First-principles data

PBEsol+DMFT predicts that Hf2Zr2NbS10 (P3m1) has a Sommerfeld coefficient of 8.37 mJ/(mol K²).
DFT (r2SCAN) gives Mg3Cr2Al18 (Fd-3m) a distance to the convex hull of 0.0 meV per atom, a cohesive energy of the solid of 3.43 eV/atom, a density of states at the Fermi energy of 0.31 per eV per atom, a band-structure Sommerfeld coefficient γ_band of 17.0 mJ/(mol K²) and a density of 2.94 g/cc. Experiment gives it a density of 2.8 g/cm³ (experimental, not X-ray).
r2SCAN+DMFT at 600 K with a fixed double counting gives Ni4AlSi3 (Pm) a magnetic-ion character at the poorer band edge in DMFT, set to 0 if gapless or if a wide band determines the gap of 0.00 % and an electronic heat capacity coefficient by DMFT of 4.0 mJ/(mol K²).
PBEsol+DMFT gives Ti3Mo2Pd (P4/mmm) a Sommerfeld coefficient of 17.148 mJ/(mol K²).
r2SCAN, harmonic, at constant volume gives hcp Gd (P63/mmc, #194) a lattice specific heat at 298 K in the harmonic approximation (r2SCAN) of 24.6 J/(mol K). Experiment gives it a heat capacity of 37 J/(mol K) (298.15 K, evaluated compilation).
DFT (r2SCAN) gives Ti2NiGa2 (P4/mbm, #127) a distance to the convex hull of 94 meV per atom, a cohesive energy of the solid of 4.40 eV/atom, a density of states at the Fermi energy of 0.48 per eV per atom, a band-structure Sommerfeld coefficient γ_band of 5.65 mJ/(mol K²) and a density of 6.56 g/cc.
DFT (r2SCAN) predicts that TaFeB2 (Pnma, #62) has a distance to the convex hull of 0.0 meV per atom, a cohesive energy of the solid of 6.84 eV/atom, a density of states at the Fermi energy of 0.18 per eV per atom, a band-structure Sommerfeld coefficient γ_band of 1.72 mJ/(mol K²), a density of 11.08 g/cc and a ΔEf with SOC of -0.591 eV/atom.
DFT (r2SCAN) predicts that Hf2TaFe3 (P4/mmm, #123) has a distance to the convex hull of 87 meV per atom, a cohesive energy of the solid of 5.89 eV/atom, a density of states at the Fermi energy of 0.48 per eV per atom, a band-structure Sommerfeld coefficient γ_band of 6.78 mJ/(mol K²), a density of 12.95 g/cc and a ΔEf with SOC of -0.120 eV/atom.
DFT (r2SCAN) gives Pd6Ag5Sn (P2/m, #10) a cohesive energy of the solid of 3.72 eV/atom, a density of states at the Fermi energy of 0.22 per eV per atom, a band-structure Sommerfeld coefficient γ_band of 6.2 mJ/(mol K²), a density of 11.03 g/cc and a ΔEf with SOC of -0.201 eV/atom.
DFT (r2SCAN) predicts that Ca2RuO4 (Pbca) has an entropy of lattice vibrations at 50 K of 6.3 J/(mol K), an entropy of lattice vibrations at 100 K of 28.7 J/(mol K), an entropy of lattice vibrations at 200 K of 86.1 J/(mol K), an entropy of lattice vibrations at 298 K of 135.8 J/(mol K), an entropy of lattice vibrations at 600 K of 243.6 J/(mol K) and an entropy of lattice vibrations at 1000 K of 329.0 J/(mol K).
DFT (r2SCAN) gives LaPt2Au10 (Fmmm, #69) a distance to the convex hull of 50 meV per atom, a cohesive energy of the solid of 4.08 eV/atom, a density of states at the Fermi energy of 0.35 per eV per atom, a band-structure Sommerfeld coefficient γ_band of 10.7 mJ/(mol K²), a density of 16.85 g/cc and a ΔEf with SOC of -0.275 eV/atom.
DFT (r2SCAN) predicts that PuNi2Si2 (I4/mmm) has a distance to the convex hull of 0.0 meV per atom, a cohesive energy of the solid of 5.12 eV/atom, a density of states at the Fermi energy of 0.96 per eV per atom, a band-structure Sommerfeld coefficient γ_band of 11.35 mJ/(mol K²), a density of 9.25 g/cc and a ΔEf with SOC of -0.743 eV/atom.
DFT (r2SCAN) predicts that Hf2IrGa3 (Cm, #8) has a distance to the convex hull of 84 meV per atom, a cohesive energy of the solid of 5.38 eV/atom, a density of states at the Fermi energy of 0.45 per eV per atom, a band-structure Sommerfeld coefficient γ_band of 6.42 mJ/(mol K²), a density of 12.38 g/cc and a ΔEf with SOC of -0.652 eV/atom.
DFT (r2SCAN) gives MgPd7Pt4 (P-1, #2) a distance to the convex hull of 18 meV per atom, a cohesive energy of the solid of 4.63 eV/atom, a density of states at the Fermi energy of 1.49 per eV per atom, a band-structure Sommerfeld coefficient γ_band of 42.2 mJ/(mol K²), a density of 14.26 g/cc and a ΔEf with SOC of -0.208 eV/atom.
DFT (r2SCAN) gives SrGa2S4 (Cccm) a molar heat capacity at constant volume at 50 K of 44.8 J/(mol K), a molar heat capacity at constant volume at 100 K of 93.8 J/(mol K), a molar heat capacity at constant volume at 200 K of 141.4 J/(mol K), a molar heat capacity at constant volume at 298 K of 157.5 J/(mol K), a molar heat capacity at constant volume at 600 K of 170.1 J/(mol K) and a molar heat capacity at constant volume at 1000 K of 172.9 J/(mol K).
r2SCAN+rVV10 predicts that C10H16N2O8 (P-1, #2) has an entropy of lattice vibrations at 50 K of 43 J/(mol K), an entropy of lattice vibrations at 100 K of 126 J/(mol K), an entropy of lattice vibrations at 200 K of 270 J/(mol K), an entropy of lattice vibrations at 298 K of 385 J/(mol K), an entropy of lattice vibrations at 600 K of 688 J/(mol K) and an entropy of lattice vibrations at 1000 K of 1004 J/(mol K).